WMoS4 [Pm, #6], nanosheet, thickness of 2 layers
functional: DFT (PBE)
calculated lowest direct bandgap: 1.677 eV
experimental value: bulk WMoS4 (alloy, P63/mmc): smallest direct gap 1.92 eV (80 K, reflectance)

Li2O [Fm-3m], +2% biaxial strain in the (001) plane
functional: GW (G₀W₀@PBE)
calculated lowest direct bandgap: 7.501 eV

Hf3ZrS8 [P2/m], on the lattice of Hf3TiS8
functional: DFT (PBE)
calculated lowest direct bandgap: 0.644 eV

Ga2AlPAs2 [Cm], (010) surface, 4.0 Å film
functional: DFT (PBEsol)
calculated lowest direct bandgap: 1.874 eV

BAlP2 [P-4m2, #115]
functional: DFT (PBEsol)
calculated lowest direct bandgap: 0.596 eV

SiGe [P-3m1]
functional: MS2
calculated lowest direct bandgap: 0.570 eV

LaI3 [P63/m, #176]
functional: HSE06@PBE
calculated lowest direct bandgap: 4.186 eV

HfSnSi2O8 [Immm, #71]
functional: rSCAN
calculated lowest direct bandgap: 3.013 eV

Hf2SSe3 [P-3m1, #164], +2% (0001) biaxial strain, out-of-plane dimension fixed
functional: DFT-LDA
calculated lowest direct bandgap: 1.161 eV
experimental value: unstrained Hf2SSe3 (alloy, P-3m1): band gap 1.35 eV (300 K, optical absorption edge)

B1 NaBr, -1% uniaxial deformation along [001]
functional: HSE06@PBE
calculated lowest direct bandgap: 5.329 eV
experimental value: unstrained NaBr (rock-salt, Fm-3m): band gap 7.5 eV (approximate)

BaSrIn2O5 [Cc, #9]
functional: PBE+rVV10L
calculated lowest direct bandgap: 0.956 eV

B3N2P [I-4m2, #119], +2% (100) biaxial strain, out-of-plane dimension fixed
functional: AM05
calculated lowest direct bandgap: 1.361 eV

BaTe [Fm-3m, #225], using the PbTe cell parameters
functional: DFT (PBE)
calculated lowest direct bandgap: 1.392 eV

fluorite TiO2
functional: GW (G₀W₀@PBE)
calculated lowest direct bandgap: 2.912 eV
experimental value: TiO2 (anatase, I41/amd): smallest direct gap 3.5 eV

beta-Ge3N4 [P63/m]
functional: HSE06@PBE
calculated lowest direct bandgap: 3.609 eV

3C-SiC [F-43m, #216], +2% uniaxial deformation along [001]
functional: HSE06@PBE
calculated lowest direct bandgap: 5.721 eV
experimental value: unstrained SiC (cubic, F-43m): smallest direct gap 6.0 eV (300 K)

cubic BN, +3% axial strain along [110] at fixed cross-section
functional: HSE06@PBE
calculated lowest direct bandgap: 10.04 eV
experimental value: BN (hexagonal (h-BN), P63/mmc): smallest direct gap 6.45 eV (film, doped, 300 K, photocurrent excitation spectroscopy)

WMoSe4, sheet, +2.4% uniaxial strain along a shortest lattice vector, other dimensions held
functional: HSE06@PBE
calculated lowest direct bandgap: 1.979 eV

ZnSe, +2% (001) biaxial strain, out-of-plane dimension fixed
functional: PBE0@PBE
calculated lowest direct bandgap: 2.882 eV
experimental value: unstrained ZnSe (zincblende, F-43m): band gap 2.7 eV (298 K)

Ba2MgWS6 [Fm-3m]
functional: r2SCAN meta-GGA
remark: doubtful: the gap is so narrow that the bands may be crossed or inverted
calculated lowest direct bandgap: 0.161 eV

CaF2 [Fm-3m]
functional: GW (G₀W₀@PBE)
calculated lowest direct bandgap: 10.93 eV
experimental value: smallest direct gap 11.7 eV (fluorite, single crystal, Γ15-Γ1 interband transition, above exciton peak, reflection spectra)

GaBNP [P3m1], -3% biaxial strain in the (0001) plane
functional: HSE06@PBE
calculated lowest direct bandgap: 1.387 eV

rock-salt BaS [Fm-3m, #225], under 0.5 GPa pressure
functional: HSE06@PBE
calculated lowest direct bandgap: 3.120 eV
experimental value: BaS (NaCl structure, Fm-3m) at ambient pressure: smallest direct gap 3.94 eV (2 K, at X)

α-alane (AlH3), under 4.5 GPa pressure
functional: mBJ
calculated lowest direct bandgap: 4.715 eV
experimental value: AlH3 (R-3c) at ambient pressure: optical gap 3.72 eV (powder, UV-vis diffuse reflectance absorption edge)